First-principles data

Formula  Symmetry  Theory  Result  measured
C49 ZrSi2  -  PBEsol  lowest q = 0 optical phonon frequency ν_opt (minus sign if imaginary) 158.0 cm^-1; average linear CTE at 300 K 8.085 ppm/°C; Grüneisen constant γ at 300 K 1.446; heat capacity at 300 K under constant pressure 66.48 J/(mol K); S at 298.15 K 68.64 J/(mol K)  linear thermal expansion coefficient 8.6 10⁻⁶/K (293 to 1343 K), heat capacity 64.71 J/(mol K) (298.15 K)
chalcopyrite AgGaSe2  I-42d  PET-OMAD-S (machine-learned potential)  lowest q = 0 optical phonon frequency ν_opt (minus sign if imaginary) 23.35 cm^-1; average linear CTE at 300 K 7.436 ppm/°C; Grüneisen constant γ at 300 K 0.774; heat capacity at 300 K under constant pressure 95.84 J/(mol K); S at 298.15 K 164.92 J/(mol K)  linear thermal expansion coefficient 7.1 10⁻⁶/K (300 K), standard entropy 159.6 J/(mol K) (298 K, EMF)
TiMoN2  No. 187  PBEsol  lowest q = 0 optical phonon frequency ν_opt (minus sign if imaginary) 246.1 cm^-1; average linear CTE at 300 K 4.738 ppm/°C; in-plane (⊥ c) coefficient of linear thermal expansion at 300 K 5.238 ppm/°C; linear thermal expansion coefficient parallel to the c axis at 300 K 3.737 ppm/°C; Grüneisen constant γ at 300 K 1.518; heat capacity at 300 K under constant pressure 72.48 J/(mol K)  -
cubic NiP2  Pa-3  PET-OMAD-S (machine-learned potential)  lowest q = 0 optical phonon frequency ν_opt (minus sign if imaginary) 147.8 cm^-1; average linear CTE at 300 K 8.622 ppm/°C; Grüneisen constant γ at 300 K 1.576; heat capacity at 300 K under constant pressure 63.51 J/(mol K); S at 298.15 K 59.94 J/(mol K)  heat capacity 66.96 J/(mol K) (cubic pyrite type, ceramic, 303.64 K, calorimetry with 4He cooling); NiP2 (C2/c): standard entropy 73.3 J/(mol K) (298 K)
wurtzite ZnO  No. 186  PBEsol  lowest q = 0 optical phonon frequency ν_opt (minus sign if imaginary) 87.52 cm^-1; average linear CTE at 300 K 3.249 ppm/°C; Grüneisen constant γ at 300 K 0.506; heat capacity at 300 K under constant pressure 40.24 J/(mol K); S at 298.15 K 45.24 J/(mol K)  linear thermal expansion coefficient 4 10⁻⁶/K (zincite), Grüneisen parameter 0.81, heat capacity 40.2 J/(mol K) (hexagonal, single crystal), standard entropy 43.9 J/(mol K) (zincite, 298 K)
SrBi2O6  No. 162  PBEsol  lowest q = 0 optical phonon frequency ν_opt (minus sign if imaginary) 81.68 cm^-1; average linear CTE at 300 K 6.967 ppm/°C; Grüneisen constant γ at 300 K 0.705; heat capacity at 300 K under constant pressure 183.06 J/(mol K); S at 298.15 K 218.97 J/(mol K)  -
ScAu4  No. 87  PET-OMAD-S (machine-learned potential)  lowest q = 0 optical phonon frequency ν_opt (minus sign if imaginary) 73.56 cm^-1; average linear CTE at 300 K 15.89 ppm/°C; Grüneisen constant γ at 300 K 2.892; heat capacity at 300 K under constant pressure 125.90 J/(mol K); S at 298.15 K 213.25 J/(mol K)  -
L12 Ni3Ge  Pm-3m  PBEsol  lowest q = 0 optical phonon frequency ν_opt (minus sign if imaginary) 171.9 cm^-1; average linear CTE at 300 K 11.72 ppm/°C; Grüneisen constant γ at 300 K 2.155; heat capacity at 300 K under constant pressure 95.76 J/(mol K); S at 298.15 K 115.76 J/(mol K)  -